DFT results

Task: estimate the PBEsol+DMFT result for Mg<sub>2</sub>NbO<sub>3</sub> [P-3m1] (fixed Mg<sub>2</sub>VO<sub>3</sub> cell).
Answer: coefficient of the T-linear term in the electronic heat capacity 2.682 mJ/(mol K²)

Q: What does PBEsol+DMFT give for FeCo3B2 [Fmm2]?
A: The coefficient of the T-linear term in the electronic heat capacity is 86.70 mJ/(mol K²).

Q: What does PBEsol+DMFT give for TaIrRhZn [Imm2]?
A: The coefficient of the T-linear term in the electronic heat capacity is 2.724 mJ/(mol K²).

Q: What does PBEsol+DMFT give for the (110) surface of NbW<sub>3</sub> [Fm-3m] (6.7 Å slab)?
A: The coefficient of the T-linear term in the electronic heat capacity is 12.240 mJ/(mol K²).

Q: What does PBEsol+DMFT give for the (110) surface of TaPd<sub>2</sub>Cu [P4/mmm] (4.0 Å slab)?
A: The coefficient of the T-linear term in the electronic heat capacity is 7.824 mJ/(mol K²).

Q: What does PBEsol+DMFT give for FeIr<sub>3</sub> [P6<sub>3</sub>/mmc] (remark: not the ground state)?
A: The coefficient of the T-linear term in the electronic heat capacity is 21.328 mJ/(mol K²).

Task: estimate the PBEsol+DMFT result for the (11-20) surface of ZrCo<sub>2</sub>P<sub>2</sub> [P-3m1] (7.3 Å slab).
Answer: coefficient of the T-linear term in the electronic heat capacity 13.125 mJ/(mol K²)

Task: estimate the PBEsol+DMFT result for Pt<sub>7</sub>Ni<sub>4</sub> [P-1] (+2% equibiaxial strain in (010)).
Answer: coefficient of the T-linear term in the electronic heat capacity 85.92 mJ/(mol K²)

Task: estimate the PBEsol+DMFT result for Zr<sub>2</sub>Co [I4/mcm].
Answer: coefficient of the T-linear term in the electronic heat capacity 9.135 mJ/(mol K²)
As measured, it has a Sommerfeld coefficient of 27.99 mJ/(mol K²) (at a low temperature, by calorimetry).

Q: What does PBEsol+DMFT give for ordered Ta<sub>0.75</sub>Nb<sub>0.25</sub>P<sub>2</sub> [P1]?
A: The coefficient of the T-linear term in the electronic heat capacity is 0.285 mJ/(mol K²).

Task: estimate the PBEsol+DMFT result for a (110) film of MoP (about 8 Å thick).
Answer: coefficient of the T-linear term in the electronic heat capacity 4.448 mJ/(mol K²)

Task: estimate the PBEsol+DMFT result for MgVN<sub>2</sub> [R-3m].
Answer: coefficient of the T-linear term in the electronic heat capacity 9.280 mJ/(mol K²)

Task: estimate the PBEsol+DMFT result for SrFe<sub>2</sub>P<sub>2</sub> [I4/mmm].
Answer: coefficient of the T-linear term in the electronic heat capacity 7.135 mJ/(mol K²)
Measurements on it find a Sommerfeld coefficient of 11.6 mJ/(mol K²) (heat capacity).

Task: estimate the PBEsol+DMFT result for orthorhombic nickel monosilicide (NiSi) [Pnma] (uniaxial [010] strain of +0.75%).
Answer: coefficient of the T-linear term in the electronic heat capacity 1.138 mJ/(mol K²)
In the lab, unstrained NiSi (Pnma) shows a Sommerfeld coefficient of 1.73 mJ/(mol K²).

Q: What does PBEsol+DMFT give for ScTiIr<sub>2</sub> [Cmmm]?
A: The coefficient of the T-linear term in the electronic heat capacity is 6.092 mJ/(mol K²).

Task: estimate the PBEsol+DMFT result for Zr<sub>3</sub>ScFeCo<sub>3</sub> [C2/c].
Answer: coefficient of the T-linear term in the electronic heat capacity 39.832 mJ/(mol K²)

Q: What does PBEsol+DMFT give for TiTaIr<sub>2</sub> [Pm] (fixed ZrTaIr<sub>2</sub> cell)?
A: The coefficient of the T-linear term in the electronic heat capacity is 7.608 mJ/(mol K²).

Task: estimate the PBEsol+DMFT result for TiCo<sub>6</sub>Si<sub>5</sub> [Cmmm].
Answer: coefficient of the T-linear term in the electronic heat capacity 32.04 mJ/(mol K²)

Task: estimate the PBEsol+DMFT result for a sheet of monoclinic VTe2 [C2/m] (2 layers).
Answer: coefficient of the T-linear term in the electronic heat capacity 12.120 mJ/(mol K²)

Task: estimate the PBEsol+DMFT result for ZrPtNi<sub>4</sub> [F-43m] (at 5 gigapascals).
Answer: coefficient of the T-linear term in the electronic heat capacity 22.032 mJ/(mol K²)

Q: What does PBEsol+DMFT give for ZrMoSe<sub>3</sub>Te [P3m1] (at 1 gigapascals)?
A: The coefficient of the T-linear term in the electronic heat capacity is 4.944 mJ/(mol K²).

Q: What does PBEsol+DMFT give for TaRh<sub>5</sub> [Cmmm] (-0.5% equibiaxial strain in (010))?
A: The coefficient of the T-linear term in the electronic heat capacity is 12.432 mJ/(mol K²).

Task: estimate the PBEsol+DMFT result for TiTe2 [P63mc].
Answer: coefficient of the T-linear term in the electronic heat capacity 4.659 mJ/(mol K²)

Q: What does PBEsol+DMFT give for LaZrNi<sub>2</sub>Ge<sub>2</sub> [P-3m1]?
A: The coefficient of the T-linear term in the electronic heat capacity is 10.626 mJ/(mol K²).

Q: What does PBEsol+DMFT give for YRuZnSi<sub>2</sub> [I-4m2]?
A: The coefficient of the T-linear term in the electronic heat capacity is 9.855 mJ/(mol K²).

Q: What does PBEsol+DMFT give for 1T'-molybdenum(IV) telluride (MoTe2) (at 2 gigapascals)?
A: The coefficient of the T-linear term in the electronic heat capacity is 3.228 mJ/(mol K²).

Q: What does PBEsol+DMFT give for CrB2 [R-3m] (+2.4% biaxial strain in the (10-10) plane)?
A: The coefficient of the T-linear term in the electronic heat capacity is 3.867 mJ/(mol K²).
As measured, unstrained CrB2 (P6/mmm) has a Sommerfeld coefficient of 13.59 mJ/(mol K²).

Q: What does PBEsol+DMFT give for RhPtAl2 [I4/mmm]?
A: The coefficient of the T-linear term in the electronic heat capacity is 2.528 mJ/(mol K²).

Q: What does PBEsol+DMFT give for V<sub>3</sub>FeAl<sub>2</sub>C<sub>2</sub> [P3m1] (-2% equibiaxial strain in (0001))?
A: The coefficient of the T-linear term in the electronic heat capacity is 44.400 mJ/(mol K²).

Q: What does PBEsol+DMFT give for Zr<sub>2</sub>IrNi [Amm2]?
A: The coefficient of the T-linear term in the electronic heat capacity is 7.764 mJ/(mol K²).

Q: What does PBEsol+DMFT give for LaCoSiP [P4/nmm]?
A: The coefficient of the T-linear term in the electronic heat capacity is 11.556 mJ/(mol K²).

Q: What does PBEsol+DMFT give for Mo<sub>3</sub>Ge [Pm-3m]?
A: The coefficient of the T-linear term in the electronic heat capacity is 8.700 mJ/(mol K²).